DFT results

1. NaCl-type silver monochloride, at 4 GPa: DFT (PBEsol) electron effective mass 0.25 electron masses; vs experiment: AgCl (Fm-3m) at ambient pressure: electron mass = 0.41 m_e (polaron)
2. F5 Mo1 Rb2 (space group P4/mmm, No. 123): DFT (r2SCAN) density 3.70 g/cm³, energy above competing phases 38 meV/atom, cohesive energy 4.28 eV/atom
3. CsKFe2S4 (space group Cmc21): DFT (r2SCAN) volume 28 Å³ per atom
4. rock salt tantalum(IV) carbide: DFT (LDA) volume 11 Å³ per atom; vs experiment: volume = 11.04 Å³/atom (diffraction)
5. Lu3O4I (space group R-3m): hybrid DFT (HSE06) computed band gap 3.5 eV
6. wurtzite HgTe (space group P63mc): hybrid DFT (HSE06) computed band gap 0.0 eV; vs experiment: HgTe (F-43m): band gap = 0 eV (a semimetal, at an unstated temperature)
7. Al1 Cu2 Hf1 (space group Fm-3m, No. 225), using the TiCu₂Al cell parameters: DFT (PBEsol) elastic constant C44 105.5 GPa, Poisson's ratio (Hill average) 0.344, longitudinal speed of sound in a polycrystal 5.466 km/s, transverse speed of sound in a polycrystal 2.666 km/s, elastic Debye temperature 376.9 K
8. As1 N1 U1 (space group P4/nmm, No. 129): DFT (r2SCAN) largest atomic moment 0.83 μB, magnetisation 0.23 T
9. KTaF₆ (potassium hexafluorotantalate(V)) (space group Cmcm, No. 63): DFT (PBE) computed band gap 6.5 eV
10. KLuS₂ (potassium lutetium sulfide) (space group R-3m, No. 166): DFT (r2SCAN) electronic permittivity 4.57
11. Os1 Re2 Si2 (space group I4/mmm, No. 139): anisotropic Eliashberg theory in r2SCAN superconducting temperature by anisotropic Eliashberg theory in r2SCAN 0.6 K
12. Sn₂P₂S₆ (tin hexathiohypodiphosphate) (space group Cc, No. 9): r2SCAN+rVV10 computed band gap 2.3 eV
13. Pb1 S4 Sr3 (space group Pm-3m, No. 221): a calculation of effective masses (r2SCAN on HSE06's structure, without spin-orbit coupling) hole mass in the lightest direction 0.201 mₑ, hole mass in the heaviest direction 0.201 mₑ, holes' distance to the next band at their edge 1.47 eV
14. Mg3CdTe4 (space group Cm): PET-OMAD-S (machine-learned potential) volume 34 Å³ per atom
15. RbPd5TlTe2 (space group P4/mmm): DFT (r2SCAN) phonon-limited resistivity at 300 K along the best direction in r2SCAN 23.79 μΩ cm, ratio of the highest to the lowest resistivity by direction in r2SCAN 70.18, phonon-limited resistivity at 77 K by Ziman's formula in r2SCAN 7.14 μΩ cm, rise of the phonon-limited resistivity with temperature at 300 K in r2SCAN 0.346 % per K, Drude lifetime of the electrons at 300 K in r2SCAN 13.3 fs, plasma energy in r2SCAN 3.22 eV
16. KHTa2O6 (space group R3): SevenNet-l3i5 (machine-learned potential) volume 15 Å³ per atom
17. Se4 Sn1 Ti1 (space group C2/m, No. 12), sheet, 1-layer-thick film: DFT (LDA) cleavage energy 0.2 J/m²
18. Li₃VO₄ (trilithium vanadate) (space group P2/c, No. 13): DFT (PBE) density 3.24 g/cm³, cohesive energy 5.11 eV/atom
19. YAl2SbS6 (space group Pm): r2SCAN+rVV10 formation energy -1.2 eV per atom
20. Cu1 Nb6 Pt1 (space group Pm-3, No. 200): DFT (r2SCAN) density 9.98 g/cm³, cohesive energy 6.23 eV/atom, states at Fermi level 1.19 per eV per atom
21. WMoNSi (space group Pmm2): DFT (PBEsol) Poisson's ratio (Hill average) 0.336, longitudinal speed of sound in a polycrystal 6.159 km/s, transverse speed of sound in a polycrystal 3.062 km/s, elastic Debye temperature 439.7 K
22. Ti2OsSi (space group F-43m): DFT (PBE) largest atomic moment 1.10 μB, magnetisation 0.39 T, size of the spin polarisation at Fermi level 70 %, lead of parallel spins over the best other order 80 meV per magnetic atom
23. La1 O1 Sb1 Zn1 (space group P4/nmm, No. 129): DFT (r2SCAN) formation energy -1.9 eV per atom
24. Cr2 F1 O4 (space group C2/c, No. 15): DFT (PBE) volume 14 Å³ per atom